Simulation summary

According to DFT-r2SCAN, SrMg$_{2}$Cu$_{9}$ (space group P6$_{3}$/mmc) has an energy above hull of 3 meV/atom, a cohesive energy of 3.44 eV/atom, a states at Fermi level of 0.36 per eV per atom, an unenhanced Sommerfeld coefficient of 10.2 mJ/(mol K²) and a density of 6.63 g/cm³.
At the DFT-r2SCAN level, C15 YIr$_{2}$ (space group Fd$\bar{3}$m) shows an energy above hull of 0.0 meV/atom, a cohesive energy of 7.00 eV/atom, a states at Fermi level of 0.52 per eV per atom, an unenhanced Sommerfeld coefficient of 3.69 mJ/(mol K²), a density of 14.68 g/cm³ and a formation energy with spin-orbit coupling of -0.880 eV/atom. As measured, it has a formation enthalpy of -178.2 kJ/mol (powder, direct synthesis calorimetry at 1473 K).
At the PET-OMAD-S (machine-learned potential) level, Ca$_{2}$CuO$_{3}$ (space group Immm) shows a lowest optical phonon at the zone centre (negative if imaginary) of 162.5 cm⁻¹, a mean linear thermal expansion coefficient at 300 K of 13.85 10⁻⁶/K, a mean Grüneisen parameter at 300 K of 1.657, a heat capacity at constant pressure at 300 K of 128.16 J/(mol K) and an entropy at 298.15 K of 129.90 J/(mol K).
According to PBEsol+DMFT, Ge$_{2}$NiH$_{6}$ (space group P$\bar{3}$m1) has an electronic heat capacity coefficient γ of 5.391 mJ/(mol K²).
At the DFT-r2SCAN level, Sc$_{5}$Mn (space group C2/m) shows an energy above hull of 58 meV/atom, a cohesive energy of 3.87 eV/atom, a states at Fermi level of 0.82 per eV per atom, an unenhanced Sommerfeld coefficient of 11.64 mJ/(mol K²) and a density of 3.35 g/cm³.
According to PBEsol+DMFT, MoMnFeZn (space group F$\bar{4}$3m) (-3% equibiaxial strain in (001)) has an electronic heat capacity coefficient γ of 25.072 mJ/(mol K²).
At the PBEsol+DMFT level, RbRuO$_{3}$ (space group R$\bar{3}$m) (constrained to the KRuO$_{3}$ lattice) shows an electronic heat capacity coefficient γ of 7.345 mJ/(mol K²).
At the harmonic phonons (r2SCAN+U, with PBEsol+U's Born charges) level, Al$_{3}$CrO$_{6}$ (space group R3) shows a ratio of the lowest phonon gap's upper edge to its lower (1 if there is no gap) by r2SCAN+U of 1, a zero-point energy by r2SCAN+U of 89.3 meV per atom, a vibrational entropy at 298 K by r2SCAN+U of 110 J/(mol K) and a harmonic heat capacity at 298 K by r2SCAN+U of 162 J/(mol K).
At the DFT-r2SCAN level, Hf4CoSi (space group P4/mcc) shows an energy above hull of 83 meV/atom, a cohesive energy of 6.26 eV/atom, a states at Fermi level of 0.97 per eV per atom, an unenhanced Sommerfeld coefficient of 13.80 mJ/(mol K²), a density of 12.16 g/cm³ and a formation energy with spin-orbit coupling of -0.456 eV/atom.
According to PBEsol+DMFT, NiIn$_{4}$Ag (space group P4/mmm) (+0.5% equibiaxial strain in (001)) has an electronic heat capacity coefficient γ of 5.766 mJ/(mol K²).
According to DFT-r2SCAN, LaYPd$_{4}$Al$_{2}$ (space group P$\bar{6}$m2) has an energy above hull of 7 meV/atom, a cohesive energy of 4.88 eV/atom, a states at Fermi level of 0.46 per eV per atom, an unenhanced Sommerfeld coefficient of 8.72 mJ/(mol K²) and a density of 7.44 g/cm³.
At the DFT-r2SCAN level, Ca$_{2}$Ni$_{7}$P$_{4}$ (space group Pmn2$_{1}$) shows an energy above hull of 0.0 meV/atom, a cohesive energy of 4.66 eV/atom, a states at Fermi level of 0.55 per eV per atom, an unenhanced Sommerfeld coefficient of 17.0 mJ/(mol K²) and a density of 5.93 g/cm³.